DFT results

At the PBEsol+DMFT level, monoclinic Mn3B4 (C2/m) shows a linear specific heat coefficient γ of 100.80 mJ/(mol K²).
According to r2SCAN, Mn3InC (Pm-3m) has an isochoric heat capacity CV at T = 50 K of 24.5 J/(mol K), an isochoric heat capacity CV at T = 100 K of 63.0 J/(mol K), an isochoric heat capacity CV at T = 200 K of 95.0 J/(mol K), an isochoric heat capacity CV at T = 298 K of 107.5 J/(mol K), an isochoric heat capacity CV at T = 600 K of 119.5 J/(mol K) and an isochoric heat capacity CV at T = 1000 K of 123.0 J/(mol K).
According to r2SCAN, ZrTi2PtN (P4/mmm) has an E_hull of 65 meV atom⁻¹, a cohesive energy of 6.40 eV atom⁻¹, a total DOS at the Fermi energy of 0.61 per eV per atom, a band-structure Sommerfeld coefficient γ_band of 7.15 mJ/(mol K²), a crystal density of 8.88 g/cc and a spin-orbit-corrected formation energy per atom of -1.292 eV atom⁻¹.
At the r2SCAN level, Au5Sn with 4/20 of the Au sublattice occupied by Fe and 2/4 of the Sn sublattice by In (remark: it fails the test of stability) shows a (V_compound − V_elements)/V_elements of -3.30 %, a ΔHf of 0.0104 eV/atom and an energy with respect to the most stable combination of other phases of 0.0902 eV/atom.
At the r2SCAN level, rhombohedral CaGeF (R-3m) shows an isochoric heat capacity CV at T = 50 K of 15.0 J/(mol K), an isochoric heat capacity CV at T = 100 K of 40.8 J/(mol K), an isochoric heat capacity CV at T = 200 K of 62.7 J/(mol K), an isochoric heat capacity CV at T = 298 K of 69.0 J/(mol K), an isochoric heat capacity CV at T = 600 K of 73.2 J/(mol K) and an isochoric heat capacity CV at T = 1000 K of 74.4 J/(mol K).
According to r2SCAN, orthorhombic Ni2CaSi (Cmcm) has an E_hull of 39 meV atom⁻¹, a cohesive energy of 4.52 eV atom⁻¹, a total DOS at the Fermi energy of 0.37 per eV per atom, a band-structure Sommerfeld coefficient γ_band of 3.48 mJ/(mol K²) and a crystal density of 4.62 g/cc.
At the r2SCAN level, orthorhombic Y3CO2 (Immm) shows an E_hull of 0.0 meV atom⁻¹, a cohesive energy of 6.67 eV atom⁻¹, a total DOS at the Fermi energy of 0.20 per eV per atom, a band-structure Sommerfeld coefficient γ_band of 2.82 mJ/(mol K²) and a crystal density of 5.84 g/cc.
At the r2SCAN+U level, monoclinic MoCa2F8 (C2/m) shows a S_vib at 50 K of 16 J/(mol K), a S_vib at 100 K of 62 J/(mol K), a S_vib at 200 K of 164 J/(mol K), a S_vib at 298 K of 249 J/(mol K), a S_vib at 600 K of 422 J/(mol K) and a S_vib at 1000 K of 559 J/(mol K).
According to r2SCAN, rhombohedral TlSc2P (R-3m) has an E_hull of 0.0 meV atom⁻¹, a cohesive energy of 4.41 eV atom⁻¹, a total DOS at the Fermi energy of 0.53 per eV per atom, a band-structure Sommerfeld coefficient γ_band of 4.96 mJ/(mol K²), a crystal density of 6.13 g/cc and a spin-orbit-corrected formation energy per atom of -1.059 eV atom⁻¹.
According to r2SCAN, BaAlSi5O2N7 (P1) has a S_vib at 50 K of 16 J/(mol K), a S_vib at 100 K of 51 J/(mol K), a S_vib at 200 K of 131 J/(mol K), a S_vib at 298 K of 211 J/(mol K), a S_vib at 600 K of 413 J/(mol K) and a S_vib at 1000 K of 595 J/(mol K).
According to r2SCAN+U+rVV10, monoclinic CoS2O8 (C2/m) has an isochoric heat capacity CV at T = 50 K of 29 J/(mol K), an isochoric heat capacity CV at T = 100 K of 67 J/(mol K), an isochoric heat capacity CV at T = 200 K of 129 J/(mol K), an isochoric heat capacity CV at T = 298 K of 172 J/(mol K), an isochoric heat capacity CV at T = 600 K of 234 J/(mol K) and an isochoric heat capacity CV at T = 1000 K of 257 J/(mol K).
When RuB2 (Pmmn) is measured, the Sommerfeld coefficient is 1.65 mJ/(mol K²) (from 0.085 to 3 K, from the heat capacity, on a polycrystal). At the PBEsol+DMFT level, RuB2 (Pmmn) (+1.5% shear strain between [001] and [100]) shows a linear specific heat coefficient γ of 1.458 mJ/(mol K²).
According to PET-OMAD-S (machine-learned potential), trigonal Ir9Nb2Ti (P-3m1) has an average linear thermal expansion coefficient at room temperature of 6.954 ppm/K, a mean Gruneisen parameter ⟨γ⟩ (300 K) of 2.249, a heat capacity Cp at room temperature of 288.8 J/(mol K) and a 298.15 K entropy of 401.8 J/(mol K).
At the r2SCAN level, Co0.34Fe0.23Ta0.18P0.25 metallic glass (remark: a learned potential made the glass) shows a vibrational entropy (300 K) of 3.45 k_B per atom and a ZPE of 40.4 meV atom⁻¹.
At the r2SCAN level, Mn3Fe8Si5 (Pm-3m) shows an E_hull of 86 meV atom⁻¹, a cohesive energy of 4.61 eV atom⁻¹, a total DOS at the Fermi energy of 0.36 per eV per atom, a band-structure Sommerfeld coefficient γ_band of 13.8 mJ/(mol K²) and a crystal density of 7.35 g/cc.
According to r2SCAN+U, triclinic CrAgF6 (P-1) has an isochoric heat capacity CV at T = 50 K of 37.6 J/(mol K), an isochoric heat capacity CV at T = 100 K of 81.6 J/(mol K), an isochoric heat capacity CV at T = 200 K of 137.6 J/(mol K), an isochoric heat capacity CV at T = 298 K of 164.0 J/(mol K), an isochoric heat capacity CV at T = 600 K of 188.8 J/(mol K) and an isochoric heat capacity CV at T = 1000 K of 195.2 J/(mol K).
Experiment gives MgH2 (P42/mnm) at ambient pressure a heat capacity of 35.4 J/(mol K) (298.15 K, evaluated compilation) and a standard entropy of 31.1 J/(mol K) (single crystal, 298 K). According to r2SCAN, alpha-magnesium dihydride (MgH2) (at 3 GPa) has a minimum optical phonon frequency ω_min at the Γ point (imaginary modes negative) of 204.2 cm-1, a c-axis coefficient of thermal expansion (CTE) at room temperature of 5.998 ppm/K, a heat capacity Cp at room temperature of 33.48 J/(mol K) and a 298.15 K entropy of 29.016 J/(mol K).
According to r2SCAN, trigonal Pt4Rh7Ru (P-3m1) has an E_hull of 23 meV atom⁻¹, a cohesive energy of 5.60 eV atom⁻¹, a total DOS at the Fermi energy of 1.37 per eV per atom, a band-structure Sommerfeld coefficient γ_band of 38.9 mJ/(mol K²), a crystal density of 15.55 g/cc and a spin-orbit-corrected formation energy per atom of -0.009 eV atom⁻¹.
As measured, GeS (Pnma) has a heat capacity of 11.424 cal/(mol K) (298 K). According to r2SCAN+rVV10, monoclinic germanium(II) sulfide (GeS) (P2_1/m) has an isochoric heat capacity CV at T = 50 K of 14.0 J/(mol K), an isochoric heat capacity CV at T = 100 K of 29.2 J/(mol K), an isochoric heat capacity CV at T = 200 K of 42.4 J/(mol K), an isochoric heat capacity CV at T = 298 K of 46.2 J/(mol K), an isochoric heat capacity CV at T = 600 K of 49.0 J/(mol K) and an isochoric heat capacity CV at T = 1000 K of 49.6 J/(mol K).
At the r2SCAN level, BaRhF5 (P212121) shows an isochoric heat capacity CV at T = 50 K of 36.4 J/(mol K), an isochoric heat capacity CV at T = 100 K of 79.1 J/(mol K), an isochoric heat capacity CV at T = 200 K of 126.0 J/(mol K), an isochoric heat capacity CV at T = 298 K of 147.0 J/(mol K), an isochoric heat capacity CV at T = 600 K of 166.6 J/(mol K) and an isochoric heat capacity CV at T = 1000 K of 171.5 J/(mol K).
According to PBEsol+DMFT, tetragonal AuCoCaSiGe (P-4m2) (2 + 2 superlattice) has a linear specific heat coefficient γ of 23.305 mJ/(mol K²).
According to r2SCAN+rVV10, orthorhombic Bi6Ga2Sr5 (Pbam) has an E_hull of 12 meV atom⁻¹, a cohesive energy of 3.20 eV atom⁻¹, a total DOS at the Fermi energy of 0.07 per eV per atom, a band-structure Sommerfeld coefficient γ_band of 2.2 mJ/(mol K²), a crystal density of 6.81 g/cc and a spin-orbit-corrected formation energy per atom of -0.807 eV atom⁻¹.
According to PBEsol+DMFT, YFeB (P4/nmm) (+2% biaxial strain in the (001) plane) has a linear specific heat coefficient γ of 10.074 mJ/(mol K²).
At the r2SCAN level, orthorhombic Sn2Pt3Rh3 (Pmmm) shows an E_hull of 3 meV atom⁻¹, a cohesive energy of 5.34 eV atom⁻¹, a total DOS at the Fermi energy of 0.66 per eV per atom, a band-structure Sommerfeld coefficient γ_band of 12.48 mJ/(mol K²), a crystal density of 15 g/cc and a spin-orbit-corrected formation energy per atom of -0.344 eV atom⁻¹.